DFT results

* PdAu [I4/mmm]: PBEsol (remark: doubtful: it includes the strain energy of another functional's geometry) energy of formation -0.05 eV per atom
* SnCaF₆ [Fm3̄m, cubic]: r²SCAN energy of formation -3.32 eV per atom
* Cu₆PdIr [Fm3̄m, cubic]: r²SCAN energy of formation 0.00 eV per atom
* Pt₃Mo [P6₃/mmc, hexagonal]: PBE energy of formation -0.24 eV per atom
* Al₆HfGd [I4mm, tetragonal]: r²SCAN energy of formation -0.38 eV per atom
* lead(II) chromate (PbCrO₄) [I4₁/amd, tetragonal]: PBE energy of formation -1.70 eV per atom [experiment: PbCrO4 (P21/c): formation enthalpy -930.9 kJ/mol (298.15 K)]
* AgYLa [Pnma, orthorhombic]: r²SCAN energy of formation -0.16 eV per atom
* GaBP2 [R3m]: PET-MAD-S 1.6 (machine-learned potential) energy of formation -0.25 eV per atom
* NbMoCN [P3m1]: PBEsol energy of formation -0.54 eV per atom
* MnLiN [P4/nmm, tetragonal]: r²SCAN energy of formation -0.54 eV per atom
* ordered W₀.₄Mo₀.₆S₂ [Cm, monoclinic]: r2SCAN+rVV10 energy of formation -0.96 eV per atom
* RbKPdS6 [C2/m]: r2SCAN+rVV10 energy of formation -0.63 eV per atom
* CoCrMoP₃ [P6₃mc, hexagonal]: r²SCAN energy of formation -0.52 eV per atom
* GaLiRb₂F₆ [P3̄m1, trigonal]: r²SCAN energy of formation -3.07 eV per atom
* PdRbH₂ [P4/mmm, tetragonal]: r²SCAN energy of formation -0.24 eV per atom
* Mg2Ni3Al [R-3m]: r²SCAN energy of formation -0.34 eV per atom
* dibarium silicide (Ba₂Si) [Fm3̄m, cubic]: HSE06 energy of formation -0.35 eV per atom [experiment: Ba2Si (Pnma): formation enthalpy -107 kJ/mol (powder, Knudsen effusion vapour pressures)]
* SnPdTe [F4̄3m, cubic]: r²SCAN energy of formation -0.28 eV per atom
* TiAgCu2 [I-4m2]: PBE energy of formation 0.06 eV per atom
* Pb₅PdCs₃Te [P2₁/m, monoclinic]: r2SCAN+rVV10 energy of formation -0.53 eV per atom
* ZnCu₂Pt₃ [Immm, orthorhombic]: r²SCAN energy of formation -0.33 eV per atom
* FeLuF₆ [Fm3̄m, cubic]: r2SCAN+U energy of formation -3.48 eV per atom
* Pb₂CdS₂Se [I4/mmm, tetragonal]: PET-OMAD-S (machine-learned potential) energy of formation -0.51 eV per atom
* Cu₃RbCl₄ [I222, orthorhombic]: r²SCAN energy of formation -0.99 eV per atom